Computed values

Q: What does a Pourbaix diagram (r2SCAN+rVV10, with tabulated energies of ions and oxides) give for PdO2 (Pbcn) (pH: 7)?
A: The ΔG_pbx (pH 7, 1.23 V) is 0.00 eV per atom, the dissolved plus gaseous atom fraction on an O- and H-free basis (pH = 7, E = 1.23 V) is 0.00 % and the volume ratio of oxygen-containing solid products to the parent phase at pH 7 and 1.23 V is 0.0.